Computed values

monoclinic K3La2PuS6 [C2/m, no. 12] by r2SCAN+rVV10 => abs(m_spin) on Pu (SOC) 4.57 μ_B, net spin moment μ_S from a spin-orbit calculation 4.86 μB per formula unit
trigonal CaBePH [P3m1, no. 156] by DFT-r2SCAN => volume per atom 13.5 Å³/atom
monoclinic C6H5ClN2O [P21/c, no. 14] by r2SCAN+rVV10 => theoretical minimum direct energy gap 3.91 eV
monoclinic CoTi2S4 [C2/m, no. 12] by DFT-r2SCAN => distance between the nearest cobalt and sulfur atoms 2.36 angstrom, distance between the nearest titanium and sulfur atoms 2.42 angstrom
Mg2NF [I41/amd], (101) surface, ending in F over Mg by DFT-r2SCAN => E_CBM − E_SS (lowest unoccupied surface state) 0.61 eV, scalar surface stress ½ Tr f (positive if tensile) 1.8 N/m
HfO2 [Pca21], interstitial H next to interstitial O by DFT-HSE06 => binding energy of the complex (E_F at midgap, energy cost of separating the pair) 0.83 eV, binding energy of the complex (neutral pair from neutral constituents, energy cost of separating the pair) 2.99 eV
tetragonal LaNiAs2 [P4/nmm, no. 129], +2% equibiaxial strain in (001) by DFT-r2SCAN => theoretical E_gap 0.00 eV
CaIr2Al2 [P4/mbm] by DFT-r2SCAN => Ca-3d N(E_F) per eV per Ca atom 0.10, Ir-5d N(E_F) per eV per Ir atom 0.27, Al-3p N(E_F) per eV per Al atom 0.21
YPd2Zn3 [P6/mmm] by DFT-r2SCAN => average volume of yttrium atoms by Bader partitioning 16.1 Å3, average volume of palladium atoms by Bader partitioning 19.6 Å3, average volume of zinc atoms by Bader partitioning 15.4 Å3
ZnNiSnF6 [P312] by r2SCAN+U => Curie-Weiss temperature θ_CW -3.2 K
orthorhombic NaBeCrS3 [Cmcm, no. 63] by DFT-r2SCAN => energy separation to the next valence band of the same spin 0.00 eV
Cs2Hg3Ge2S8 [P-1] by AM05 => theoretical largest eigenvalue gap in the neighborhood of the Fermi level 1.913 eV, theoretical electronic gap between occupied and empty levels 1.913 eV
trigonal Ca2MgO3 [P-3m1, no. 164] by DFT-PBEsol => C13 67.21 GPa, C33 252.4 GPa, C44 85.92 GPa, ν_H 0.235, longitudinal sound velocity v_l (polycrystalline) 8.195 km s⁻¹, aggregate shear-wave velocity V_S 4.823 km s⁻¹
CaBiO3 [R3], at 300 K by DFT-r2SCAN => cubic anharmonic force as a percentage of the harmonic force at classical thermal displacements 17, 100 × τ_4ph⁻¹/τ_total⁻¹ for heat-carrying modes 6, 100 × κ_C/(κ_P + κ_C) 12
orthorhombic Sr3Ir2Zn3 [Cmcm, no. 63] by DFT-r2SCAN => reflectivity for light of wavelength 450 nm 53 %, reflectivity for light of wavelength 550 nm 53 %, reflectivity for light of wavelength 633 nm 52 %, reflectivity for light of wavelength 650 nm 52 %
cubic ScCoIrIn [F-43m, no. 216] by DFT-r2SCAN => DOS(E_F) (with SOC) 0.36 per eV per atom
tetragonal Ti2Pd2AlSb [I-42d, no. 122], N_Sb by r2SCAN with HSE06 band edges (remark: further charges may be stable) => (0/-) CTL above the VBM 0.62 eV, (0/-) CTL below the CBM 0.25 eV
interface between Ce(001) and BP(110) (zinc blende type) by r2SCAN+rVV10 (remark: this method failed its lab check) => work of interfacial separation per unit area 2.78 J/m2, work of adhesion (limited to the metal's work of cohesion) 2.78 J/m2, contact angle 26 degrees
monoclinic CrV5O12 [C2, no. 5] by r2SCAN+U => Bader partial charge averaged over Cr sites 1.92 e, Bader partial charge averaged over V sites 2.20 e, Bader partial charge averaged over O sites -1.08 e
4H-Ge [P63/mmc], -1.6% uniaxial strain along [11-20] by Tersoff (force field) (remark: without LO-TO splitting) => ω_max(Γ) 340 cm^-1; vs observed: unstrained Ge (Fd-3m): highest zone-centre phonon = 301 cm⁻¹ (Raman spectroscopy)
tetragonal HfTiN2S [I4mm, no. 107], -0.5% equibiaxial strain in (001) by DFT (LDA) => lowest q = 0 optical phonon frequency ν_opt (minus sign if imaginary) 58.25 cm^-1
orthorhombic SrLaNiO4 [Cmcm, no. 63], at T = 300 K by r2SCAN+U => cubic anharmonic force as a percentage of the harmonic force at classical thermal displacements 16, 100 × τ_4ph⁻¹/τ_total⁻¹ for heat-carrying modes 11, 100 × κ_C/(κ_P + κ_C) 15
hexagonal Y3Mg3Pd2Ag [P-62m, no. 189] by DFT-r2SCAN => lightness in the CIE L*a*b* color space 83, a* coordinate in CIELAB color space -1, CIE b* 9, chroma C* 9
Ni0.746Co0.254 [Fm-3m, no. 225], randomly mixed alloy by DFT-r2SCAN => volume per atom 10.6 Å³/atom